Calculated properties

At the GFN1-xTB (tight binding) level, zirconium(IV) selenide (R3m, no. 160) (remark: doubtful: it relaxed to a cell whose proportions differ from the given one's by over 8%) shows a cell volume per atom of 24 Å³ per atom.

According to r2SCAN, CoRu3Ga4 (P4/mmm, no. 123) has a cell volume per atom of 13 Å³ per atom.

At the SevenNet-0 (machine-learned potential) level, NaRhF6 (R-3, no. 148) (under biaxial strain of -2.4% in the (0001) plane) (remark: doubtful: it relaxed to a cell whose proportions differ from the given one's by over 8%) shows a cell volume per atom of 15 Å³ per atom.

According to r2SCAN, lithium calcium orthosilicate (I-42m, no. 121) has a cell volume per atom of 10 Å³ per atom. When it is measured, the volume is 10.33 Å³/atom (diffraction).

According to HISS, TaMoSi (P-62m, no. 189) has a cell volume per atom of 15 Å³ per atom.

According to r²SCAN+rVV10, Ge2Te2Se (Cmc21, no. 36) has a cell volume per atom of 26 Å³ per atom.

According to r²SCAN-L, thallium selenide iodide (P4/mnc, no. 128) has a cell volume per atom of 40 Å³ per atom. In experiments on it, the volume is 37.04 Å³/atom (diffraction).

According to HSE06, Ag2ZnPbTe4 (I-42m, no. 121) (at 4 GPa) has a cell volume per atom of 31 Å³ per atom.

At the HSEsol level, ZnBeTe2 (I-42d) shows a cell volume per atom of 25 Å³ per atom.

At the r2SCAN level, U2Co2Sn (P4/mbm, no. 127) shows a cell volume per atom of 19 Å³ per atom.

According to r2SCAN, Ba2Ag5Ge3 (P-4m2, no. 115) has a cell volume per atom of 24 Å³ per atom.

According to MACE-MPA-0 (a learned potential that was trained on PBE), at its own relaxed structure and not DFT's, B2 TiRu (Pm-3m) has a cell volume per atom of 15 Å³ per atom. As measured, it has a volume of 14.42 Å³/atom (diffraction).

At the PBEsol level, ordered In0.5Ga0.5N (I-42d, no. 122) shows a cell volume per atom of 13 Å³ per atom.

According to HSE06+D3, gallium monosulfide (R-3m, no. 166) has a cell volume per atom of 21 Å³ per atom. When GaS (P63/mmc) is measured, the volume is 21.57 Å³/atom (diffraction).

At the r2SCAN level, K2LiAlH6 (R-3m, no. 166) shows a cell volume per atom of 12 Å³ per atom.

According to PET-OMat-S+D3(BJ) (machine-learned potential), KBaBi (F-43m, no. 216) has a cell volume per atom of 48 Å³ per atom.

At the r2SCAN level, Au4Mg3 (Immm, no. 71) shows a cell volume per atom of 18 Å³ per atom.

At the r2SCAN level, Cs2K4Pd3C6 (C2/m) shows a cell volume per atom of 26 Å³ per atom.

According to r2SCAN, BaPtCuIn5 (Imm2, no. 44) has a cell volume per atom of 24 Å³ per atom.

At the r2SCAN level, RaCr2Bi2 (I4/mmm) (at 2 GPa) shows a cell volume per atom of 29 Å³ per atom.

At the r2SCAN level, LuCuO2 (R-3m, no. 166) shows a cell volume per atom of 14 Å³ per atom.

According to HSE06, Li3LaAs2 (P-3m1, no. 164) has a cell volume per atom of 19 Å³ per atom.

According to HSE06, BaMgGe (P4/nmm) has a cell volume per atom of 29 Å³ per atom. Experiment gives it a volume of 28.42 Å³/atom (diffraction).

At the PBEsol level, Sr2Ca2Ga3GeN4 (Pm, no. 6) shows a cell volume per atom of 17 Å³ per atom.